Simulation summary

Calculations on Fe3Rh2Pd3 (Pmmm) with DFT (r2SCAN) yield a net magnetic moment μ of 1.63 μB/atom.
Calculations on Ta2BC (Cmcm) with DFT (r2SCAN) yield a net magnetic moment μ of 0.00 μB/atom.
With r2SCAN+rVV10, we obtain for Y6IrSb2 (P-62m) a net magnetic moment μ of 0.37 μB/atom.
With r2SCAN+U, we obtain for ytterbium iron garnet (Yb3Fe5O12) a net magnetic moment μ of 0.10 μB/atom. Measurements on Yb3Fe5O12 (Ia-3d) find a saturation moment per atom of 0.00345 μB (garnet, 0 K).
Calculations on C5H6MnN2O6 (P21/c) with r2SCAN+U+rVV10 yield a net magnetic moment μ of 0.00 μB/atom.
Calculations on SrCuNiF6 (C2) with DFT (r2SCAN) yield a net magnetic moment μ of 0.33 μB/atom.
With DFT (r2SCAN), we obtain for Ta2Ni9Cu (C2/m) a net magnetic moment μ of 0.00 μB/atom.
With r2SCAN+rVV10, we obtain for SrAgScTe3 (Cmcm) a net magnetic moment μ of 0.00 μB/atom.
Calculations on MoO2F (Imma) with DFT (r2SCAN) yield a net magnetic moment μ of 0.00 μB/atom.
Calculations on LiVC2O6 (R-3) with PBEsol+SOC yield a net magnetic moment μ of 0.20 μB/atom.
Calculations on YHfSnN3 (Pnma) with r2SCAN+rVV10 yield a net magnetic moment μ of 0.00 μB/atom.
With r2SCAN+rVV10, we obtain for Cs2Pd3US6 (Fmmm) a net magnetic moment μ of 0.17 μB/atom.
With DFT (r2SCAN), we obtain for a (110) slab of NaBa2RuO6 (approximately 12 Å thick, with S on the outermost O sites) a net magnetic moment μ of 0.20 μB/atom.
Calculations on Cs4NaNp3O12 (I4/mmm) with r2SCAN+U yield a net magnetic moment μ of 0.00 μB/atom.
With DFT (r2SCAN), we obtain for Sc2ZnGa2 (C2/m) a net magnetic moment μ of 0.11 μB/atom.
With DFT (r2SCAN), we obtain for Sc4ZrNi2Bi (I4/mcm) a net magnetic moment μ of 0.04 μB/atom.
Calculations on Na4Pu3MoN8 (Cm) with DFT (r2SCAN) yield a net magnetic moment μ of 0.62 μB/atom.
Calculations on Zr2TiGeO8 (I-42m) with DFT (r2SCAN) yield a net magnetic moment μ of 0.00 μB/atom.
With DFT (r2SCAN), we obtain for Ti3MnFe4 (P4/mmm) a net magnetic moment μ of 1.02 μB/atom.
With r2SCAN+U, we obtain for Mn2CrSbO6 (P21/c) a net magnetic moment μ of 0.00 μB/atom.
With r2SCAN+U, we obtain for Li4Ti3V3Sb2O16 (P1) a net magnetic moment μ of 0.00 μB/atom.
With DFT (r2SCAN), we obtain for Heusler Co2MnGa (Fm-3m) (+3.6% (001) biaxial strain, out-of-plane dimension fixed) a net magnetic moment μ of 1.16 μB/atom. In experiments on unstrained Co2MnGa (L21 full Heusler (Cu2MnAl type), Fm-3m), the saturation moment per atom is 1.012 μB (magnetometry).
With DFT (r2SCAN), we obtain for MgFeGe (P4/nmm) a net magnetic moment μ of 0.84 μB/atom.
Calculations on Ba2Ag4Cd5 (Fmmm) with DFT (r2SCAN) yield a net magnetic moment μ of 0.00 μB/atom.